Calculated properties

crystal & space group & case & method & remark & result & expt. \\
\hline
Pd6AgAu & P4/mmm & - & DFT (r2SCAN) & - & shear modulus 49.7 GPa; Young's modulus 136 GPa; Poisson ratio 0.36; density 12.6 g/cm³; hydrostatic bulk modulus 166 GPa; universal anisotropy index 1.3 & - \\
AlB2N3 & P63mc & at 8 GPa & HSE06+BSE & - & binding energy of the lowest direct exciton 0.395 eV; energy of the lowest bright exciton 6.262 eV; refractive index at 589 nm with excitons 2.175 & - \\
LuBi3O6 & R-3 & - & DFT (r2SCAN) & - & volume 16.9 Å³/atom & - \\
B13N2 & C2/m & - & DFT (r2SCAN) & without LO-TO splitting & top optical phonon 1295 cm-1 & - \\
Sr2MnAs2 & Ibam & at 600 K & r2SCAN+rVV10 & - & median free path (heat carriers) 12 nm; median speed (heat carriers) 2.2 km/s; median lifetime (heat carriers) 4.8 ps & - \\
orthorhombic SiAs2 & - & - & r2SCAN and r2SCAN+rVV10 & - & electronic permittivity 10.3; ionic permittivity 0.59; refractive index 3.20; birefringence 0.459; reflectance below the gap 0.275; electronic polarisability 12.6 Å³ per formula unit & - \\
beta-GaN & - & - & DFT (r2SCAN) & - & mean static permittivity 10.0; mean polar phonon 91 meV; mean phonon 52 meV & static permittivity 9.3 (zincblende) \\
Ba2Zn4SnGe3 & P-4m2 & - & DFT (r2SCAN) & - & mean Bader basin volume (Ba) 25.9 Å³; mean Bader basin volume (Zn) 17.4 Å³; mean Bader basin volume (Sn) 27.4 Å³; mean Bader basin volume (Ge) 25.4 Å³ & - \\
ScHfGa3 & Cmcm & - & DFT (r2SCAN) & - & field gradient Vzz (Sc) -1.94 ×10²¹ V/m²; field gradient's asymmetry (Sc) 0.39; quadrupole coupling size (Sc) 10.3 MHz; highest NQR line (Sc) 2.17 MHz; field gradient Vzz (Hf) -13.5 ×10²¹ V/m²; field gradient's asymmetry (Hf) 0.38 & - \\
La10RuAl3 & P63/mmc & - & DFT (r2SCAN) & - & energy of formation -0.24 eV/atom & - \\
BaAgMnCl6 & P-31c & - & r2SCAN+U+rVV10 & - & energy of formation -1.61 eV/atom & - \\
TaCoRh2 & P4/mmm & - & r2SCAN+SOC & - & orbital moments (spins along c, Ta) -0.013 μB; orbital moments (spins along c, Co) 0.086 μB; orbital moments (spins along a, Co) 0.081 μB & - \\
zincblende GaAs & - & S–Be defect pair (S_As–Be_Ga) & hybrid DFT (HSE06) & - & binding energy (positive if they attract) (Be_Ga(-1) + S_As(+1) → Be_Ga–S_As(0)) 0.43 eV & - \\
Na2Li2BaP2 & R-3m & - & DFT (PBEsol) & - & elastic constant C13 17.32 GPa; elastic constant C33 61.28 GPa; elastic constant C44 24.88 GPa; Poisson's ratio (Hill average) 0.199; longitudinal speed of sound in a polycrystal 5.080 km/s; transverse speed of sound in a polycrystal 3.114 km/s & - \\
C11H11NO2 & P21 & - & r2SCAN+rVV10 shifted to the HSE06 gap & - & onset of direct absorption at 1 per μm 4.99 eV; theoretical onset above band gap 0.19 eV; onset of direct absorption at 10 per μm 5.28 eV; direct absorption at 589 nm 0.00 per μm; efficiency of an ideal solar cell 0.5 μm thick by direct absorption 0.0 % & - \\
Y5ScN6 & C2/m & - & PET-MAD-S 1.6 (machine-learned potential) & - & lowest optical phonon at the zone centre (negative if imaginary) 133.4 cm⁻¹; mean lattice thermal conductivity at 300 K 7.669 W/(m K); mean lattice thermal conductivity at 300 K with a single isotope of each element 7.670 W/(m K) & - \\
Sr3Cu2O5(112) surface & Immm & terminated by SrO over SrO, from the bulk band edges & hybrid DFT (HSE06) & - & surface electron affinity 1.42 eV & - \\
NdPO4 & P21/c & - & r2SCAN+rVV10 & - & energy of formation -3.32 eV/atom & formation enthalpy -1965 kJ/mol, or -3.394 eV/atom (monazite, powder, 298.15 K, high temperature drop solution calorimetry) \\
CaYCuS3 & Cmcm & p-type carriers & r2SCAN+SOC & - & highest power factor over relaxation time (300 K) 10 ×10¹⁰ W/(m K² s); highest power factor over relaxation time (600 K) 26 ×10¹⁰ W/(m K² s); highest power factor over relaxation time (900 K) 37 ×10¹⁰ W/(m K² s) & - \\
NbW3Si8 & Pmmm & - & DFT (r2SCAN) & - & energy of formation -0.34 eV/atom & - \\
AgC4NH3I & P-1 & - & r2SCAN+rVV10 & - & field gradient Vzz (I) -22.4 ×10²¹ V/m²; field gradient's asymmetry (I) 0.88; quadrupole coupling size (I) 373 MHz; highest NQR line (I) 101 MHz & - \\
Hf5Sn3O & P63/mcm & - & DFT (r2SCAN) & - & colour CIELAB (L*) 76; colour CIELAB (a*) -1; colour CIELAB (b*) 3; colour CIELAB (C*) 3 & - \\
Si2(CN2)N2 & Aea2 & - & HSE06, of the electrons alone, at long wavelengths & - & birefringence 0.388; refractive index 1.807 & - \\
η-carbide-type Hf4Co2N & - & - & DFT (r2SCAN) & - & density 13.03 g/cm³; energy above competing phases 47 meV/atom; cohesive energy 6.46 eV/atom; states at Fermi level 0.51 per eV per atom & - \\